{"compound": "Sr2Zn7In", "space_group": "#115", "method": "r²SCAN", "mean atomic volume [Å^3/atom]": 20.9}
{"compound": "La3Zn4Ge4", "space_group": "#71", "method": "r²SCAN", "mean atomic volume [Å^3/atom]": 21.3}
{"compound": "CaNiMoO6", "space_group": "P-1", "method": "r2SCAN+U", "mean atomic volume [Å^3/atom]": 12.0}
{"compound": "PbCdSnS3", "space_group": "#156", "method": "GGA-PBEsol", "mean atomic volume [Å^3/atom]": 23.0}
{"compound": "Sr3Pd3Sn", "space_group": "#63", "method": "r²SCAN", "mean atomic volume [Å^3/atom]": 26.4}
{"compound": "LaY0.5Ti0.5O3", "space_group": "#62", "system": "random solid solution", "method": "r2SCAN+U", "mean atomic volume [Å^3/atom]": 14.0}
{"compound": "Ag3MnO4", "space_group": "C2/c", "method": "r2SCAN+U", "mean atomic volume [Å^3/atom]": 14.3}
{"compound": "MgZn3O4", "space_group": "#215", "method": "GGA-PBEsol", "mean atomic volume [Å^3/atom]": 11.8}
{"compound": "Cd4S2SeTe", "space_group": "#99", "method": "GGA-PBEsol", "mean atomic volume [Å^3/atom]": 22.5}
{"compound": "TlBaLaBr6", "space_group": "#163", "method": "r2SCAN+rVV10", "mean atomic volume [Å^3/atom]": 40.5}
{"compound": "Ga3Al2Bi3Sb2", "space_group": "#5", "method": "SevenNet-l3i5 (machine-learned potential)", "mean atomic volume [Å^3/atom]": 32.4}
{"compound": "RbBi2", "space_group": "Fd-3m", "method": "r2SCAN+rVV10", "mean atomic volume [Å^3/atom]": 36.3}
{"compound": "Mn2TaSe6", "space_group": "C2/m", "method": "r2SCAN+rVV10", "mean atomic volume [Å^3/atom]": 21.9}
{"compound": "rock-salt zirconium monoxide", "space_group": "#225", "method": "LAK", "mean atomic volume [Å^3/atom]": 12.5, "measured": "volume 12.33 Å³/atom (diffraction)"}
{"compound": "InGa6N4As3", "space_group": "#160", "system": "-0.5% (0001) biaxial strain", "method": "MACE-MPA-0 (machine-learned potential)", "mean atomic volume [Å^3/atom]": 17.0}
{"compound": "Ge2TaSe4", "space_group": "#194", "method": "r2SCAN+rVV10", "mean atomic volume [Å^3/atom]": 22.4}